DFT results

Task: estimate the DFT (r2SCAN) result for La5Ni4 (C2/m).
Answer: shear elastic modulus 14.0 GPa, Young's modulus E 37.7 GPa, transverse contraction ratio 0.34, theoretical density 6.95 g cm⁻³, hydrostatic bulk modulus 39.2 GPa and universal anisotropy 0.68

Q: What does DFT (r2SCAN) give for Sr3Cu2 (R-3)?
A: The shear elastic modulus is 11.2 GPa, the Young's modulus E is 28.8 GPa, the transverse contraction ratio is 0.28, the theoretical density is 3.88 g cm⁻³, the hydrostatic bulk modulus is 21.6 GPa and the universal anisotropy is 0.29.

Q: What does r2SCAN+rVV10 give for FePdSb6 (Pn-3)?
A: The shear elastic modulus is 59 GPa and the Young's modulus E is 147 GPa.

Task: estimate the DFT (r2SCAN) result for PtAuSb4 (P2_1/c).
Answer: shear elastic modulus 44.9 GPa, Young's modulus E 116 GPa, transverse contraction ratio 0.30, theoretical density 10.1 g cm⁻³, hydrostatic bulk modulus 95.7 GPa and universal anisotropy 0.38

Q: What does DFT (r2SCAN) give for Cu3Si (Pmmm)?
A: The shear elastic modulus is 39.9 GPa, the Young's modulus E is 110 GPa, the transverse contraction ratio is 0.38, the theoretical density is 7.72 g cm⁻³, the hydrostatic bulk modulus is 157 GPa and the universal anisotropy is 2.4.

Task: estimate the DFT (r2SCAN) result for CdSb-type ZnSb.
Answer: shear elastic modulus 35.1 GPa, Young's modulus E 87.0 GPa, transverse contraction ratio 0.24, theoretical density 6.36 g cm⁻³, hydrostatic bulk modulus 55.4 GPa and universal anisotropy 0.29
When it is measured, the shear modulus is 32.2 GPa (at 300 K, from ultrasonic elastic constants), the Young's modulus is 80.6 GPa (single crystal, 300 K, Hill average of ultrasonic elastic constants), the Poisson's ratio is 0.253 (single crystal, 300 K, Hill average of ultrasonic elastic constants), the density is 6.41 g/cm³ and the bulk modulus is 54.8 GPa (roughly, at 300 K, from ultrasonic elastic constants).

Task: estimate the DFT (r2SCAN) result for Y12In3Al (P4/mmm).
Answer: shear elastic modulus 31.4 GPa, Young's modulus E 77.6 GPa, transverse contraction ratio 0.24, theoretical density 5.21 g cm⁻³, hydrostatic bulk modulus 49.0 GPa and universal anisotropy 0.06

Q: What does DFT (r2SCAN) give for Mg2PdSn2 (I41/amd)?
A: The shear elastic modulus is 25.2 GPa, the Young's modulus E is 67.6 GPa, the transverse contraction ratio is 0.34, the theoretical density is 6.08 g cm⁻³, the hydrostatic bulk modulus is 71.2 GPa and the universal anisotropy is 2.3.

Q: What does DFT (r2SCAN) give for MnRhPdZn (F-43m)?
A: The shear elastic modulus is 67.0 GPa, the Young's modulus E is 177 GPa, the transverse contraction ratio is 0.32, the theoretical density is 9.80 g cm⁻³, the hydrostatic bulk modulus is 168 GPa and the universal anisotropy is 1.2.

Task: estimate the DFT (r2SCAN) result for Ni3SnSe2S2 (C2).
Answer: shear elastic modulus 22.4 GPa, Young's modulus E 59.7 GPa, transverse contraction ratio 0.33, theoretical density 5.46 g cm⁻³, hydrostatic bulk modulus 58.4 GPa and universal anisotropy 1.1

Q: What does r2SCAN+U give for ZnInMoF6 (P312)?
A: The shear elastic modulus is 11.3 GPa, the Young's modulus E is 30.9 GPa, the transverse contraction ratio is 0.36, the theoretical density is 4.20 g cm⁻³, the hydrostatic bulk modulus is 34.0 GPa and the universal anisotropy is 0.82.

Q: What does DFT (r2SCAN) give for Ta6NbRh (Amm2)?
A: The shear elastic modulus is 79.1 GPa, the Young's modulus E is 211 GPa, the transverse contraction ratio is 0.34, the theoretical density is 15.3 g cm⁻³, the hydrostatic bulk modulus is 213 GPa and the universal anisotropy is 0.02.

Task: estimate the DFT (r2SCAN) result for Sc5HfZn4 (P4/mmm).
Answer: shear elastic modulus 52.4 GPa, Young's modulus E 130 GPa, transverse contraction ratio 0.24, theoretical density 5.68 g cm⁻³, hydrostatic bulk modulus 82.1 GPa and universal anisotropy 1.0

Task: estimate the DFT (r2SCAN) result for Nb2Ni (I4/mcm).
Answer: shear elastic modulus 65.9 GPa, Young's modulus E 178 GPa, transverse contraction ratio 0.35, theoretical density 8.69 g cm⁻³, hydrostatic bulk modulus 203 GPa and universal anisotropy 0.29

Task: estimate the DFT (r2SCAN) result for MgPd2Sn2 (P-3m1).
Answer: shear elastic modulus 44 GPa and Young's modulus E 114 GPa

Q: What does DFT (r2SCAN) give for Ba2HfO4 (Pbam)?
A: The shear elastic modulus is 44.6 GPa, the Young's modulus E is 117 GPa, the transverse contraction ratio is 0.32, the theoretical density is 7.29 g cm⁻³, the hydrostatic bulk modulus is 106 GPa and the universal anisotropy is 1.0.

Q: What does r2SCAN+U give for CaCr2(P2O7)2 (P1)?
A: The shear elastic modulus is 57.9 GPa, the Young's modulus E is 143 GPa, the transverse contraction ratio is 0.24, the theoretical density is 3.32 g cm⁻³, the hydrostatic bulk modulus is 85.7 GPa and the universal anisotropy is 1.1.

Task: estimate the DFT (r2SCAN) result for InO(OH) (Pmn2_1).
Answer: shear elastic modulus 67.4 GPa, Young's modulus E 173 GPa, transverse contraction ratio 0.28, theoretical density 6.12 g cm⁻³, hydrostatic bulk modulus 132 GPa and universal anisotropy 0.32
In the lab, it shows a density of 6.25 g/cm³ (X-ray density).

Task: estimate the DFT (r2SCAN) result for BaSr14Mg (Amm2).
Answer: shear elastic modulus 5.5 GPa, Young's modulus E 14.4 GPa, transverse contraction ratio 0.30, theoretical density 2.64 g cm⁻³, hydrostatic bulk modulus 11.9 GPa and universal anisotropy 0.81

Q: What does DFT (LDA) give for Hf2Ta2C3 (R-3m)?
A: The shear elastic modulus is 180 GPa and the Young's modulus E is 441 GPa.

Task: estimate the r2SCAN+rVV10 result for BiIn2CrS6 (P2_1/m).
Answer: shear elastic modulus 19.2 GPa, Young's modulus E 47.6 GPa, transverse contraction ratio 0.24, theoretical density 4.85 g cm⁻³, hydrostatic bulk modulus 28.7 GPa and universal anisotropy 0.66

Q: What does r2SCAN+U give for MnZrO3 (R-3)?
A: The shear elastic modulus is 56 GPa and the Young's modulus E is 150 GPa.

Q: What does DFT (r2SCAN) give for MgZnSn2O6 (R3)?
A: The shear elastic modulus is 69 GPa and the Young's modulus E is 181 GPa.

Task: estimate the DFT (r2SCAN) result for CsCu3S3 (Cmcm).
Answer: shear elastic modulus 12 GPa and Young's modulus E 31 GPa

Task: estimate the DFT (r2SCAN) result for NbV2O7 (Pa-3).
Answer: shear elastic modulus 36 GPa and Young's modulus E 95 GPa

Q: What does DFT (r2SCAN) give for CuZrNS (R-3m)?
A: The shear elastic modulus is 60.9 GPa, the Young's modulus E is 160 GPa, the transverse contraction ratio is 0.32, the theoretical density is 5.85 g cm⁻³, the hydrostatic bulk modulus is 146 GPa and the universal anisotropy is 0.23.

Q: What does r2SCAN+U give for Ca2Mo3O8 (P-1)?
A: The shear elastic modulus is 48.4 GPa, the Young's modulus E is 129 GPa, the transverse contraction ratio is 0.33, the theoretical density is 4.72 g cm⁻³, the hydrostatic bulk modulus is 123 GPa and the universal anisotropy is 0.56.

Task: estimate the DFT (r2SCAN) result for Sm3Co2Ge4 (C2/m).
Answer: shear elastic modulus 56 GPa and Young's modulus E 139 GPa

Q: What does r2SCAN+rVV10 give for C7H7CaNO6 (C2/c)?
A: The shear elastic modulus is 11.3 GPa, the Young's modulus E is 29.5 GPa, the transverse contraction ratio is 0.30, the theoretical density is 1.80 g cm⁻³, the hydrostatic bulk modulus is 15.8 GPa and the universal anisotropy is 7.1.

Q: What does DFT (r2SCAN) give for ThIr3 (R-3m)?
A: The shear elastic modulus is 65 GPa and the Young's modulus E is 178 GPa.

Q: What does DFT (r2SCAN) give for TiNb5C5 (C2/m)?
A: The shear elastic modulus is 171 GPa and the Young's modulus E is 422 GPa.

Q: What does r2SCAN+rVV10 give for GaSbTe (Pnma)?
A: The shear elastic modulus is 21 GPa and the Young's modulus E is 50 GPa.